Simulation summary

We ran DFT (PBE) on hcp osmium and found that its mean density of states in a window of roughly ±0.2 eV centred on EF is 0.619 states/eV per atom, its mean Fermi speed is 7.714 10⁵ m/s, its polarization-averaged intraband plasma energy is 8.351 eV, its ωp (basal plane) is 7.852 eV, its c-axis Drude plasma frequency is 9.270 eV and its direction-averaged ρλ is 5.598 10⁻¹⁶ Ω m².

We ran LDA (VWN) on HfTi2N3 in P-3m1 (+1.6% biaxial strain in the (11-20) plane) and found that its mean density of states in a window of roughly ±0.2 eV centred on EF is 0.366 states/eV per atom.

When AgAuSn in I4/mmm is calculated with DFT (PBEsol), the mean density of states in a window of roughly ±0.2 eV centred on EF is 0.348 states/eV per atom, the isotropic shear modulus μ (Hill approximation) is 25.00 GPa, the E_VRH is 69.20 GPa, the C11 is 118.2 GPa, the C12 is 94.46 GPa and the C13 is 84.88 GPa.

When dicobalt boride in No. 140 is calculated with revPBE, the mean density of states in a window of roughly ±0.2 eV centred on EF is 0.999 states/eV per atom, the spin polarization near EF is -49.23 % and the largest atomic spin magnetic moment is 1.098 μB. Experimentally, Co2B (I4/mcm) has an ordered moment of 0.8 μB (tetragonal CuAl2-type, for Co).

When B2 cobalt monoaluminide is calculated with DFT (r2SCAN), the mean density of states in a window of roughly ±0.2 eV centred on EF is 0.355 states/eV per atom and the mean Fermi speed is 3.293 10⁵ m/s.

When rock-salt zirconium(IV) carbide in No. 225 is calculated with DFT (PBE), the mean density of states in a window of roughly ±0.2 eV centred on EF is 0.154 states/eV per atom, the mean Fermi speed is 5.606 10⁵ m/s, the polarization-averaged intraband plasma energy is 3.137 eV and the direction-averaged ρλ is 31.66 10⁻¹⁶ Ω m².

We ran DFT (PBEsol) on L10 NiCu (remark: doubtful) and found that its mean density of states in a window of roughly ±0.2 eV centred on EF is 1.133 states/eV per atom.

When Be in P63/mmc (+1.5% biaxial strain in the (10-10) plane, other dimensions held) is calculated with DFT (PBEsol), the mean density of states in a window of roughly ±0.2 eV centred on EF is 0.061 states/eV per atom, the polarization-averaged intraband plasma energy is 5.492 eV, the direction-averaged ρλ is 20.38 10⁻¹⁶ Ω m², the total energy per atom referenced to zero strain is 3.667 meV atom⁻¹ and the average in-plane stress (σxx + σyy)/2 (tensile > 0) is 4.892 GPa.

When Mo3Ru2Al in No. 123 (fixed Ta3Ru2Al cell) is calculated with vdW-DF-C09, the mean density of states in a window of roughly ±0.2 eV centred on EF is 1.085 states/eV per atom.

When WGeSi in No. 43 is calculated with revPBE, the mean density of states in a window of roughly ±0.2 eV centred on EF is 0.377 states/eV per atom.

When lithium aluminide in No. 227 (fixed LiZn cell) is calculated with DFT (r2SCAN), the mean density of states in a window of roughly ±0.2 eV centred on EF is 0.124 states/eV per atom.

We ran DFT (PBE) on Ta3Al in P63/mmc and found that its mean density of states in a window of roughly ±0.2 eV centred on EF is 1.338 states/eV per atom.